Calculated properties

Within r2SCAN meta-GGA, TaBeB4 (Cmmm) is found to have a mass per unit volume of 8.01 g/cc, a cohesive energy per atom of 6.29 eV/atom and a Fermi-level density of states of 0.19 per eV per atom.
3C-silicon carbide was studied in r2SCAN meta-GGA, where its enthalpy of formation equals -0.36 eV/atom. Experimentally, it has a formation enthalpy of -66.9 kJ/mol, or -0.347 eV/atom (3C, 300 K).
Within r2SCAN meta-GGA, ScF3 (scandium fluoride) (Fd-3m) is found to have an enthalpy of formation of -4.23 eV/atom. Measurements on ScF3 (Pm-3m) find a formation enthalpy of -1629.2 kJ/mol (298 K).
Within VASP (PBEsol), Cu Σ5(210) with two B is found to have a grain boundary energy of -0.687 J/m^2, an E_seg of -1.53 eV per solute and an excess volume per GB area ΔV/A of 0.550 angstrom.
Within r2SCAN+rVV10, CsBi2ClF6 (C2/m) is found to have a mass per unit volume of 6.40 g/cc, an E_hull (compound itself excluded from the hull) of 43 meV/atom and a cohesive energy per atom of 3.82 eV/atom.
ZnWO4 (P2/c) was studied in DD-r2SCANH with spin-orbit coupling, where its calculated VBM–CBM gap equals 5.01 eV.
Within DFT (PBE), RbGd2F7 (Cmmm) is found to have a mass per unit volume of 4.70 g/cc, an E_hull (compound itself excluded from the hull) of 4 meV/atom and a cohesive energy per atom of 5.45 eV/atom.
MgInAlS4 (I-4) was studied in DFT (PBE), where its mass per unit volume equals 2.89 g/cc and its E_hull (compound itself excluded from the hull) equals 20 meV/atom.
Within HSE06 hybrid DFT, Mg7Bi4Te (R-3m) is found to have a calculated smallest direct band-gap energy Eg,dir of 0.76 eV.
Within r2SCAN meta-GGA, Zr3Pt2Al (Fd-3m) is found to have a V/N of 18.8 Å^3/atom.
Within DFT (PBEsol), Fe2ZrSi2 (I4/mmm) is found to have a mass per unit volume of 6.410 g/cc, a nearest-neighbor distance averaged over all atoms of 2.359 angstrom, a cell parameter a of 3.807 angstrom, a length of lattice vector c of 9.262 angstrom and an avg. NN distance at the Fe site (4 neighbors) of 2.213 angstrom.
Within r2SCAN meta-GGA, CuBe4As3 (Ibca) (remark: without LO-TO splitting) is found to have an ω_max(Γ) of 572 cm⁻¹.
Within DFT-LDA, an ultrathin sheet of Bi2Sb4Te9 (C2/m) (2 monolayers) is found to have a calculated minimum vertical band gap of 0.476 eV.
CaGeTe2 (R-3m) was studied in r2SCAN meta-GGA, where its mass per unit volume equals 5.10 g/cc, its E_hull (compound itself excluded from the hull) equals 108 meV/atom and its cohesive energy per atom equals 3.51 eV/atom.
CoSe (cobalt(II) selenide) (F-43m) was studied in r2SCAN+rVV10, where its V/N equals 20.7 Å^3/atom. In experiments on CoSe (P63/mmc), the volume is 15.12 Å³/atom (diffraction).
KYS2 (R-3m) (at p = 6 GPa) was studied in DFT (PBEsol), where its elastic tensor component C33 equals 108.8 GPa, its elastic tensor component C44 equals 48.09 GPa, its polycrystalline Poisson's ratio ν (Hill average) equals 0.277, its longitudinal wave velocity of the polycrystalline aggregate equals 5.935 km/s, its polycrystalline transverse sound velocity equals 3.298 km/s and its elastic Debye temperature θD equals 387.1 K.
AlBP2 (P-4m2) was studied in PBE+D3, where its calculated minimum vertical band gap equals 0.738 eV.
Within r2SCAN+U, MnSeO3 (manganese selenite) (R3c) is found to have a maximum on-site magnetic moment of 4.31 μ_B, a volume magnetization μ0M of 0.00 T and an E(lowest non-FM order) − E(FM) of -16 meV per magnetic atom. Experiment gives MnSeO3 (perovskite, Pnma) an ordered moment of 4.64 μB (for Mn, 2.6 K, neutron powder diffraction).
Within r2SCAN meta-GGA, EuPdAg4 (R3m) is found to have a mass per unit volume of 9.71 g/cc, an E_hull (compound itself excluded from the hull) of -2 meV/atom, a cohesive energy per atom of 3.23 eV/atom and a Fermi-level density of states of 0.36 per eV per atom.
Within r2SCAN meta-GGA, NaSb(PO4)2 (R-3) is found to have a V/N of 12.9 Å^3/atom.
Within r2SCAN+D4, As2SO6 (C2) is found to have a total magnetic moment per atom of 0.00 μB per atom.
Within r2SCAN+rVV10, tetragonal lanthanum oxychloride (P4/nmm) is found to have a total magnetic moment per atom of 0.00 μB per atom.
Nb4CuSiSb2 (I4/mcm) was studied in r2SCAN meta-GGA, where its mass per unit volume equals 8.45 g/cc, its E_hull (compound itself excluded from the hull) equals 75 meV/atom, its cohesive energy per atom equals 5.31 eV/atom and its Fermi-level density of states equals 0.61 per eV per atom.
Cs2NiO2 (I4/mmm) was studied in r2SCAN+rVV10, where its maximum on-site magnetic moment equals 1.26 μ_B, its volume magnetization μ0M equals 0.00 T and its E(lowest non-FM order) − E(FM) equals -5 meV per magnetic atom.
Within DFT (PBE), Tl3NiCl5 (I4/mcm) is found to have a mass per unit volume of 5.23 g/cc, an E_hull (compound itself excluded from the hull) of 51 meV/atom and a cohesive energy per atom of 2.87 eV/atom.
YMo2Ga4 (I4/mmm) was studied in r2SCAN meta-GGA, where its enthalpy of formation equals -0.41 eV/atom.
Within r2SCAN meta-GGA, ZrCl3 (zirconium trichloride) (P63/mcm) (wavelength: 633, thickness: 10) is found to have a CIE b* of 42, a chroma C* of 42, a solar absorptivity of a planar surface of 69 %, a daylight transmission through a film of thickness 10 nm of 98 % and a hyperbolic window width ΔE of 2.02 eV.
chalcopyrite copper gallium telluride was studied in PET-OMAD-S (machine-learned potential), where its Hill-averaged shear modulus GH equals 22.38 GPa, its Young's modulus (Voigt–Reuss–Hill average) equals 58.89 GPa, its elastic tensor component C11 equals 71.31 GPa, its elastic tensor component C12 equals 44.41 GPa, its elastic tensor component C13 equals 44.02 GPa and its elastic tensor component C33 equals 71.27 GPa. Experimentally, it has a Young's modulus of 60.4 GPa (chalcopyrite, ultrasound).
Li4GeO3(O2) (Pmn21) was studied in r2SCAN meta-GGA, where its V/N equals 8.4 Å^3/atom.
Within r2SCAN meta-GGA, RbBi2F7 (Pmmn) is found to have an enthalpy of formation of -2.69 eV/atom.
Li2PrZnSb2 (P3m1) was studied in r2SCAN+rVV10, where its enthalpy of formation equals -0.76 eV/atom.
A sheet of Zn2NCl (R3m) (3 layers) was studied in PBE+D3(BJ), where its cleavage energy equals 0.38 J/m^2.